AlZn2CuS4 (No. 121)
functional: B3LYP
volume: 20.1 Å³/atom

ordered MgSe0.5Te0.5 (No. 160)
functional: DFT (r2SCAN)
volume: 29.8 Å³/atom

CH7F5N6O2S (No. 2), pressurized to 3 GPa
functional: r2SCAN+D3(BJ)
volume: 8.4 Å³/atom
expt.: CH7F5N6O2S (P-1) at ambient pressure: volume 10.11 Å³/atom (293 K, diffraction)

AlInZnS4 (No. 82), -1.5% biaxial strain parallel to (100)
functional: hybrid DFT (HSE06)
volume: 22.6 Å³/atom

Pd12Ba2As7 (No. 147)
functional: DFT (r2SCAN)
volume: 18.0 Å³/atom

Cu4ScLuO8 (No. 82)
functional: HISS
volume: 10.1 Å³/atom

IrRuYGe2 (No. 119)
functional: DFT (r2SCAN)
volume: 17.6 Å³/atom

SnSi3 (Pmmn), -3% uniaxial strain along [010]
functional: PET-OMat-S (machine-learned potential)
volume: 23.4 Å³/atom

W2Ti4C5Si (P3m1)
functional: PET-OMat-S (machine-learned potential)
volume: 11.4 Å³/atom

ZnTi6Se2 (No. 189)
functional: DFT (r2SCAN)
volume: 16.0 Å³/atom

C6H4Au2Cl6N2S2 (No. 15)
functional: r2SCAN+rVV10
volume: 17.8 Å³/atom
expt.: volume 18.07 Å³/atom (100 K, diffraction)

ordered Mg0.25Cd0.5Zn0.25S (No. 82)
functional: r2SCAN+rVV10
volume: 22.8 Å³/atom

RuMg2O4 (No. 91)
functional: DFT (r2SCAN)
volume: 10.8 Å³/atom

Ta3N4 (No. 15)
functional: DFT (r2SCAN)
volume: 10.3 Å³/atom

ordered Cu2Hf0.5Zr0.5Se3 (No. 6), uniaxial strain ∥ [010]: -0.8%
functional: rev-vdW-DF2
volume: 21.5 Å³/atom

Ga2Te2ClBr (P-1), P-1 order with 100% unlike pairs
functional: rVV10
volume: 32.1 Å³/atom

In5NP2As2 (No. 160), pressurized to 1 GPa
functional: r2SCAN+D3(BJ)-ATM
volume: 24.1 Å³/atom

CF5NS2 (No. 2), pressurized to 2 GPa
functional: rVV10
volume: 13.2 Å³/atom
expt.: CF5NS2 (P-1) at ambient pressure: volume 15.72 Å³/atom (diffraction)

FeLaBN (No. 129)
functional: DFT (r2SCAN)
volume: 13.4 Å³/atom

PtNi2Hf (No. 63)
functional: DFT (r2SCAN)
volume: 13.8 Å³/atom

CrZnMg6O8 (No. 123)
functional: r2SCAN+U
volume: 9.5 Å³/atom

ZnRhNb2 (No. 47)
functional: DFT (r2SCAN)
volume: 15.7 Å³/atom

Ag2S3 (No. 43)
functional: r2SCAN+rVV10
volume: 22.3 Å³/atom

ThCrLu2O8 (No. 111)
functional: DFT (r2SCAN)
volume: 13.3 Å³/atom

Sc2B (No. 166)
functional: DFT (r2SCAN)
volume: 20.2 Å³/atom

C4H10CaN2O5 (No. 2)
functional: r2SCAN+rVV10
volume: 8.3 Å³/atom
expt.: volume 8.92 Å³/atom (296 K, diffraction)

CaMn2Bi2 (P21/m)
functional: PET-OMat-S (machine-learned potential)
remark: not the ground state
volume: 24.9 Å³/atom

TaRaNaSe4 (No. 11)
functional: r2SCAN+rVV10
volume: 30.9 Å³/atom

ordered Zr0.5Ti0.5Ir3 (No. 225), uniaxial strain ∥ [001]: -1.6%
functional: DFT-PBEsol
volume: 14.6 Å³/atom

PbLi3KO4 (No. 2)
functional: DFT (r2SCAN)
volume: 12.3 Å³/atom
expt.: volume 12.34 Å³/atom (diffraction)

ordered Mg0.2Cd0.2Zn0.6Te (No. 8)
functional: DFT-PBEsol
volume: 30.1 Å³/atom

Ga3Co13 (No. 38)
functional: DFT (r2SCAN)
volume: 11.3 Å³/atom